Simulation summary

We ran HISS on half-Heusler TiIrSb (space group F-43m) (P = 2 GPa) and found that its lowest zone-center optical phonon frequency (negative if imaginary) is 209.1 cm^-1.

We ran r2SCAN meta-GGA on CsSc4SbS4 (space group P-6m2) and found that its density is 4.19 g/cm^3, its E_hull (compound itself excluded from the hull) is 27 meV atom⁻¹, its crystal binding energy relative to isolated atoms is 4.95 eV atom⁻¹ and its DOS(E_F) is 0.41 per eV per atom.

We ran r2SCAN meta-GGA on LaNi5As2 (space group Immm) and found that its density of states at the Fermi level is 0.77 per eV per atom.

We ran r2SCAN meta-GGA on Nb6ZnIn (space group Cmmm) and found that its number of 4d electrons per niobium atom in filled states is 4.3, its E_F-referenced center of mass of the occupied Nb 4d partial DOS is -1.80 eV, its number of 3d electrons per zinc atom in filled states is 9.9, its E_F-referenced center of mass of the occupied Zn 3d partial DOS is -7.04 eV, its number of 5s electrons per indium atom in filled states is 1.0 and its E_F-referenced center of mass of the occupied In 5s partial DOS is -6.64 eV.

We ran r2SCAN meta-GGA on amorphous Ga0.56Al0.36Sn0.08Ox (remark: a learned potential made the glass) and found that its zero-frequency dielectric constant is 9.574.

We ran PET-OMAD-S (machine-learned potential) on AgCuSb (space group F-43m) ((001) in-plane biaxial strain of -4.5%) and found that its V/N is 18.5 A^3/atom.

We ran r2SCAN meta-GGA on Cu3Te2S (space group Cmcm) and found that its unscreened intraband plasma energy is 3.05 eV, its smallest principal value of unscreened ħω_p is 1.68 eV, its first (lowest) plasmon energy is 16.59 eV, its solar-weighted absorptance of an optically thick sample is 59 % and its width of the hyperbolic region is 0.46 eV.

We ran HSE06 with spin–orbit coupling on In0.3125Ga0.6875As0.1875P0.8125/In0.125Al0.0625Ga0.8125As0.3125P0.6875 on GaAs(001) and found that its conduction band offset ΔE_c (positive if lower in In0.3125Ga0.6875As0.1875P0.8125) is 0.104 eV, its valence band offset ΔE_v (positive if lower in In0.125Al0.0625Ga0.8125As0.3125P0.6875) is -0.077 eV, its theoretical energy gap of In0.3125Ga0.6875As0.1875P0.8125 is 1.790 eV and its theoretical energy gap of In0.125Al0.0625Ga0.8125As0.3125P0.6875 is 1.817 eV.

We ran r2SCAN+U on ZnV3(P2O7)2 (space group P2_1/c) and found that its energy above the convex hull is 71 meV atom⁻¹ and its density is 3.93 g/cm^3.

When IrIn6Ge2 (space group P-62m) is calculated with r2SCAN meta-GGA, the Ir 5d partial density of states at the Fermi level per eV per Ir atom is 0.31, the In 5s partial density of states at the Fermi level per eV per In atom is 0.10, the In 5p partial density of states at the Fermi level per eV per In atom is 0.15, the Ge 4s partial density of states at the Fermi level per eV per Ge atom is 0.041 and the Ge 4p partial density of states at the Fermi level per eV per Ge atom is 0.30.

We ran r2SCAN+rVV10 on Nb3SiTe6 (space group Pnma) and found that its theoretical VBM–CBM gap is 0.00 eV.

When Ca2CuO3 (Immm) is measured, the volume is 12.56 Å³/atom (diffraction). We ran optB86b-vdW on dicalcium cuprate (space group Immm) and found that its V/N is 12.4 A^3/atom.

When amorphous Zr0.61Y0.39 is calculated with r2SCAN meta-GGA (remark: a learned potential made the glass; some cells are partly ordered; this method failed its lab check), the total thermal conductivity at 600 K is 8.35 W/(m K).

We ran r2SCAN meta-GGA on a substitutional Cd impurity at the Ag site (site 2 of 2) in Sc3PdAg3O8 (space group C2/m) (1 in every 6 substituted) (remark: doubtful: the cells may differ in a second way, such as a distortion that only some of them made, so their differences needn't come from the stated change) and found that its substitution energy E_sub is -0.82 eV.

We ran r2SCAN meta-GGA on VMnB2 (space group Amm2) and found that its μ_0M_s is 0.70 T and its degree of spin polarisation at the Fermi energy is 25 %.

When Y6PtBi2 (space group P-62m) is calculated with r2SCAN+rVV10, the total spin moment M_spin with spin–orbit coupling (SOC) is 4.45 μB per formula unit.